Simulation summary

At the r²SCAN+U level, BaLaTi2O6 (P4/mmm) (remark: metallic, and in good metals electrons carry most of the heat) shows a bulk modulus divided by modulus of rigidity of 1.91, a compressional wave velocity of 7.11 km s⁻¹, a transverse sound velocity of 3.95 km s⁻¹, a v_m of 4.40 km s⁻¹, a Debye temperature T_D of 564 K and a κ_min of 1.5 W m-1 K-1.
According to DFT-r2SCAN, Sr2Rh4AgSb3 (P-4m2) (remark: metallic, and in good metals electrons carry most of the heat) has a bulk modulus divided by modulus of rigidity of 3.88, a compressional wave velocity of 4.15 km s⁻¹, a transverse sound velocity of 1.82 km s⁻¹, a v_m of 2.05 km s⁻¹, a Debye temperature T_D of 219 K and a κ_min of 0.56 W m-1 K-1.
According to r²SCAN+rVV10, PdSe6Br2 (P-1) has a bulk modulus divided by modulus of rigidity of 2.06, a compressional wave velocity of 2.61 km s⁻¹, a transverse sound velocity of 1.42 km s⁻¹, a v_m of 1.58 km s⁻¹, a Debye temperature T_D of 157 K and a κ_min of 0.34 W m-1 K-1.
According to r²SCAN+rVV10, francisite-type BiCu3O2(SeO3)2Br has a bulk modulus divided by modulus of rigidity of 2.51, a compressional wave velocity of 4.30 km s⁻¹, a transverse sound velocity of 2.19 km s⁻¹, a v_m of 2.46 km s⁻¹, a Debye temperature T_D of 299 K and a κ_min of 0.81 W m-1 K-1.
According to DFT-r2SCAN, Pd2RuF8 (C2/m) has a bulk modulus divided by modulus of rigidity of 2.83, a compressional wave velocity of 3.74 km s⁻¹, a transverse sound velocity of 1.83 km s⁻¹, a v_m of 2.06 km s⁻¹, a Debye temperature T_D of 259 K and a κ_min of 0.74 W m-1 K-1.
According to DFT-r2SCAN, LaSc2Zn3 (P4/mmm) (remark: metallic, and in good metals electrons carry most of the heat) has a bulk modulus divided by modulus of rigidity of 2.08, a compressional wave velocity of 4.42 km s⁻¹, a transverse sound velocity of 2.39 km s⁻¹, a v_m of 2.67 km s⁻¹, a Debye temperature T_D of 289 K and a κ_min of 0.68 W m-1 K-1.
At the DFT-r2SCAN level, LaRuGe (I4/mmm) (remark: metallic, and in good metals electrons carry most of the heat) shows a bulk modulus divided by modulus of rigidity of 1.73, a compressional wave velocity of 3.94 km s⁻¹, a transverse sound velocity of 2.25 km s⁻¹, a v_m of 2.50 km s⁻¹, a Debye temperature T_D of 264 K and a κ_min of 0.59 W m-1 K-1.
At the r²SCAN+U level, layered lithium cobalt oxide shows a bulk modulus divided by modulus of rigidity of 1.56, a compressional wave velocity of 7.72 km s⁻¹, a transverse sound velocity of 4.54 km s⁻¹, a v_m of 5.03 km s⁻¹, a Debye temperature T_D of 750 K and a κ_min of 2.3 W m-1 K-1. When it is measured, the longitudinal speed of sound is 6.961 km/s (polycrystal, 95% dense, ultrasonic pulse-echo) and the transverse speed of sound is 4.09 km/s (roughly, at 95% of full density, by pulse-echo ultrasound, on a textured polycrystal).
At the DFT-r2SCAN level, Mn6GeSi (P4/mmm) (remark: metallic, and in good metals electrons carry most of the heat) shows a bulk modulus divided by modulus of rigidity of 1.17, a compressional wave velocity of 5.27 km s⁻¹, a transverse sound velocity of 3.33 km s⁻¹, a v_m of 3.67 km s⁻¹, a Debye temperature T_D of 462 K and a κ_min of 1.2 W m-1 K-1.
At the DFT-r2SCAN level, CaLa3In12 (P4/mmm) (remark: metallic, and in good metals electrons carry most of the heat) shows a bulk modulus divided by modulus of rigidity of 1.82, a compressional wave velocity of 3.53 km s⁻¹, a transverse sound velocity of 1.99 km s⁻¹, a v_m of 2.21 km s⁻¹, a Debye temperature T_D of 220 K and a κ_min of 0.47 W m-1 K-1.
According to r²SCAN+rVV10, SrNiSb (C2/m) (remark: metallic, and in good metals electrons carry most of the heat) has a bulk modulus divided by modulus of rigidity of 2.31, a compressional wave velocity of 3.68 km s⁻¹, a transverse sound velocity of 1.93 km s⁻¹, a v_m of 2.16 km s⁻¹, a Debye temperature T_D of 219 K and a κ_min of 0.49 W m-1 K-1.
At the DFT-r2SCAN level, LaNiAgGe2 (I-4m2) (remark: metallic, and in good metals electrons carry most of the heat) shows a bulk modulus divided by modulus of rigidity of 2.14, a compressional wave velocity of 4.61 km s⁻¹, a transverse sound velocity of 2.47 km s⁻¹, a v_m of 2.76 km s⁻¹, a Debye temperature T_D of 308 K and a κ_min of 0.74 W m-1 K-1.
According to r²SCAN+rVV10, Ta2NiS6 (C2/m) has a bulk modulus divided by modulus of rigidity of 1.79, a compressional wave velocity of 3.75 km s⁻¹, a transverse sound velocity of 2.12 km s⁻¹, a v_m of 2.36 km s⁻¹, a Debye temperature T_D of 263 K and a κ_min of 0.62 W m-1 K-1.
According to DFT-r2SCAN, Ba2CuGa3 (Pmm2) (remark: metallic, and in good metals electrons carry most of the heat) has a bulk modulus divided by modulus of rigidity of 2.05, a compressional wave velocity of 3.53 km s⁻¹, a transverse sound velocity of 1.92 km s⁻¹, a v_m of 2.14 km s⁻¹, a Debye temperature T_D of 210 K and a κ_min of 0.45 W m-1 K-1.
According to r²SCAN+U, Ba3Nb2MoO9 (P-3m1) (remark: metallic, and in good metals electrons carry most of the heat) has a bulk modulus divided by modulus of rigidity of 1.81, a compressional wave velocity of 6.67 km s⁻¹, a transverse sound velocity of 3.77 km s⁻¹, a v_m of 4.19 km s⁻¹, a Debye temperature T_D of 519 K and a κ_min of 1.4 W m-1 K-1.
According to DFT-r2SCAN, VRh3Ga2 (P4/mmm) (remark: metallic, and in good metals electrons carry most of the heat) has a bulk modulus divided by modulus of rigidity of 2.23, a compressional wave velocity of 5.83 km s⁻¹, a transverse sound velocity of 3.09 km s⁻¹, a v_m of 3.45 km s⁻¹, a Debye temperature T_D of 430 K and a κ_min of 1.2 W m-1 K-1.
According to r²SCAN+rVV10, CaIn2Bi2 (P63/mmc) (remark: metallic, and in good metals electrons carry most of the heat) has a bulk modulus divided by modulus of rigidity of 1.89, a compressional wave velocity of 3.11 km s⁻¹, a transverse sound velocity of 1.73 km s⁻¹, a v_m of 1.93 km s⁻¹, a Debye temperature T_D of 178 K and a κ_min of 0.35 W m-1 K-1.
According to r²SCAN+rVV10, InSe (C2/m) has a bulk modulus divided by modulus of rigidity of 2.53, a compressional wave velocity of 2.68 km s⁻¹, a transverse sound velocity of 1.36 km s⁻¹, a v_m of 1.53 km s⁻¹, a Debye temperature T_D of 147 K and a κ_min of 0.31 W m-1 K-1. As measured, InSe (hexagonal) has a Debye temperature of 190 K.
At the DFT-r2SCAN level, Ba3Rh2RuO9 (R3m) shows a bulk modulus divided by modulus of rigidity of 2.36, a compressional wave velocity of 4.97 km s⁻¹, a transverse sound velocity of 2.59 km s⁻¹, a v_m of 2.89 km s⁻¹, a Debye temperature T_D of 359 K and a κ_min of 0.98 W m-1 K-1.
According to r²SCAN+U, Mg2TaVO6 (R3) has a bulk modulus divided by modulus of rigidity of 2.22, a compressional wave velocity of 7.15 km s⁻¹, a transverse sound velocity of 3.79 km s⁻¹, a v_m of 4.24 km s⁻¹, a Debye temperature T_D of 575 K and a κ_min of 1.7 W m-1 K-1.
According to DFT-r2SCAN, YbB4 (ytterbium tetraboride) (P4/mbm) (remark: metallic, and in good metals electrons carry most of the heat) has a bulk modulus divided by modulus of rigidity of 1.20, a compressional wave velocity of 6.95 km s⁻¹, a transverse sound velocity of 4.37 km s⁻¹, a v_m of 4.81 km s⁻¹, a Debye temperature T_D of 663 K and a κ_min of 1.9 W m-1 K-1.
According to DFT-r2SCAN, LaMgIn6 (P4/mmm) (remark: metallic, and in good metals electrons carry most of the heat) has a bulk modulus divided by modulus of rigidity of 5.58, a compressional wave velocity of 2.97 km s⁻¹, a transverse sound velocity of 1.13 km s⁻¹, a v_m of 1.28 km s⁻¹, a Debye temperature T_D of 129 K and a κ_min of 0.33 W m-1 K-1.
At the r²SCAN+rVV10 level, cubic Rb3Bi (Fm-3m) shows a bulk modulus divided by modulus of rigidity of 1.92, a compressional wave velocity of 2.20 km s⁻¹, a transverse sound velocity of 1.22 km s⁻¹, a v_m of 1.36 km s⁻¹, a Debye temperature T_D of 114 K and a κ_min of 0.21 W m-1 K-1.
At the DFT-r2SCAN level, ScHfCu2Al4 (Amm2) (remark: metallic, and in good metals electrons carry most of the heat) shows a bulk modulus divided by modulus of rigidity of 1.81, a compressional wave velocity of 5.87 km s⁻¹, a transverse sound velocity of 3.31 km s⁻¹, a v_m of 3.68 km s⁻¹, a Debye temperature T_D of 435 K and a κ_min of 1.1 W m-1 K-1.
According to DFT-r2SCAN, TiNbCP (P-6m2) (remark: metallic, and in good metals electrons carry most of the heat) has a bulk modulus divided by modulus of rigidity of 1.45, a compressional wave velocity of 8.47 km s⁻¹, a transverse sound velocity of 5.08 km s⁻¹, a v_m of 5.62 km s⁻¹, a Debye temperature T_D of 711 K and a κ_min of 1.9 W m-1 K-1.
According to DFT-r2SCAN, CaRhBN (P4/nmm) (remark: metallic, and in good metals electrons carry most of the heat) has a bulk modulus divided by modulus of rigidity of 2.10, a compressional wave velocity of 6.73 km s⁻¹, a transverse sound velocity of 3.63 km s⁻¹, a v_m of 4.05 km s⁻¹, a Debye temperature T_D of 513 K and a κ_min of 1.4 W m-1 K-1.
At the DFT-r2SCAN level, CaNi3Si2 (P6/mmm) (remark: metallic, and in good metals electrons carry most of the heat) shows a bulk modulus divided by modulus of rigidity of 1.83, a compressional wave velocity of 6.69 km s⁻¹, a transverse sound velocity of 3.76 km s⁻¹, a v_m of 4.19 km s⁻¹, a Debye temperature T_D of 520 K and a κ_min of 1.4 W m-1 K-1.
According to DFT-r2SCAN, V2RhPd3 (Pmm2) (remark: metallic, and in good metals electrons carry most of the heat) has a bulk modulus divided by modulus of rigidity of 2.47, a compressional wave velocity of 5.37 km s⁻¹, a transverse sound velocity of 2.75 km s⁻¹, a v_m of 3.09 km s⁻¹, a Debye temperature T_D of 380 K and a κ_min of 1.0 W m-1 K-1.
According to r²SCAN+rVV10, Mg2TeS (I-42d) has a bulk modulus divided by modulus of rigidity of 2.95, a compressional wave velocity of 4.73 km s⁻¹, a transverse sound velocity of 2.29 km s⁻¹, a v_m of 2.57 km s⁻¹, a Debye temperature T_D of 254 K and a κ_min of 0.57 W m-1 K-1.
At the DFT-r2SCAN level, PdSn(BO3)2 (P-1) shows a bulk modulus divided by modulus of rigidity of 2.07, a compressional wave velocity of 6.51 km s⁻¹, a transverse sound velocity of 3.53 km s⁻¹, a v_m of 3.94 km s⁻¹, a Debye temperature T_D of 535 K and a κ_min of 1.6 W m-1 K-1.
At the DFT-r2SCAN level, ZrTi2Zn3 (P4/mmm) (remark: metallic, and in good metals electrons carry most of the heat) shows a bulk modulus divided by modulus of rigidity of 2.10, a compressional wave velocity of 5.34 km s⁻¹, a transverse sound velocity of 2.88 km s⁻¹, a v_m of 3.21 km s⁻¹, a Debye temperature T_D of 378 K and a κ_min of 0.96 W m-1 K-1.
At the DFT-r2SCAN level, Bi6O8S (R-3) shows a bulk modulus divided by modulus of rigidity of 0.81, a compressional wave velocity of 2.38 km s⁻¹, a transverse sound velocity of 1.63 km s⁻¹, a v_m of 1.78 km s⁻¹, a Debye temperature T_D of 199 K and a κ_min of 0.45 W m-1 K-1.